Computed values

Crystal & Symmetry & Case & Method & Remark & Computed electronic band gap [eV] & measured \\
\hline
RbF$_2$ & I4/mmm, No. 139 & - & DFT-HSE06 & - & 4.4 & - \\
Co$_3$Pt$_2$Fe$_3$ & R$\bar{3}$m, No. 166 & - & AM05 & - & 0.0 & - \\
1T-HfS$_2$ & - & - & QSGW & - & 2.3 & band gap 2.0 eV (1T layered) \\
Mn$_6$Fe$_4$Ge$_3$Si$_3$ & P$\bar{6}$2m, No. 189 & - & DFT-r2SCAN & - & 0.0 & - \\
Er$_3$Ni$_2$Ga$_4$ & P$\bar{6}$, No. 174 & - & DFT-r2SCAN & 4f levels left out & 0.0 & - \\
Ba$_2$La$_2$ZnW$_2$O$_{12}$ & R$\bar{3}$, No. 148 & - & DFT-HSE06 & - & 4.8 & band gap 3.75 eV (powder, diffuse reflectance) \\
SrBiCuS$_3$ & Cmcm, No. 63 & - & DFT-r2SCAN & - & 1.8 & - \\
Ti$_4$LiAg & P4/mmm, No. 123 & - & AM05 & - & 0.0 & - \\
LaSe$_2$ & P2$_1$/c, No. 14 & - & DFT-HSE06 & - & 0.7 & LaSe2 (P21/c): band gap 1.06 eV (film, optical transmission) \\
Ag$_2$In$_2$SeS$_3$ & C2, No. 5 & under biaxial strain of +1.5% in the (001) plane & HSE12 & - & 1.7 & - \\
Zn$_7$Cu & Fmmm, No. 69 & - & HSE12 & - & 0.0 & - \\
KHg2F5 & Immm & - & DFT-PBEsol & - & 1.3 & - \\
RbLi2Mg2F7 & I4/mmm & - & DFT-r2SCAN & - & 8.4 & - \\
Rb$_2$BeHfSe$_4$ & Fddd, No. 70 & - & DFT-HSE06 & - & 3.3 & - \\
ScBi3Se2Te4 & Pm & - & mTASK & - & 1.5 & - \\
YInO3 & Pnma & -0.8% biaxial strain in the (010) plane & DD-r2SCANH & - & 5.4 & unstrained YInO3 (P63cm): band gap 3.8 eV (powder, diffuse reflectance edge) \\
orthorhombic Sr$_2$Si & - & - & GW (G0W0@r2SCAN) & - & 0.9 & - \\
Ti$_2$N & R$\bar{3}$m, No. 166 & with the lattice vectors of Mo$_2$N & HISS & - & 0.0 & - \\
YMg$_7$ & Fm$\bar{3}$m, No. 225 & - & DFT-r2SCAN & - & 0.0 & - \\
KAs$_4$O$_6$Br & P6/mmm, No. 191 & with the lattice vectors of KAs$_4$O$_6$Cl & DD-RSH-CAM & - & 5.4 & - \\
LiCaAlF6 & P-31c & - & optB88-vdW & - & 7.9 & band gap 12.65 eV (single crystal, synchrotron VUV reflection and luminescence excitation spectra) \\
SrPdF$_4$ & I4/mcm, No. 140 & - & DFT-HSE06 & - & 3.6 & - \\
Sr2YBiO6 & P21/c & - & DFT-HSE06 & - & 3.8 & - \\
Tm$_2$OsB$_6$ & Pbam, No. 55 & - & DFT-r2SCAN & 4f levels left out & 0.0 & - \\
TiPtSi & F$\bar{4}$3m, No. 216 & under biaxial strain of +0.5% in the (001) plane & AM05 & - & 0.8 & - \\
GdCrF$_6$ & R$\bar{3}$, No. 148 & - & DFT-HSE06 & - & 5.9 & - \\
InAl7N8 & P3m1 & - & HISS+SOC & - & 3.3 & - \\
NiS2 & P21/c & - & DFT-HSE06 & - & 1.4 & NiS2 (vaesite, Pa-3): band gap 0.27 eV (300 K, approximate value) \\
KH$_2$PO$_3$Se & Cm, No. 8 & strained +2.4% in shear between [100] and [010] & HSE06@PBE & - & 5.1 & - \\
Sc$_2$Bi$_2$TeSe & P4mm, No. 99 & - & r2SCAN+rVV10 & - & 0.0 & - \\
AgPbSbS3 & P21/c & - & DFT-HSE06 & - & 1.9 & band gap 1.5 eV (freieslebenite) \\
Mg$_3$BN$_3$ & P4/mmm, No. 123 & +1.5% uniaxial deformation along [001] & DFT-HSE06 & - & 1.5 & - \\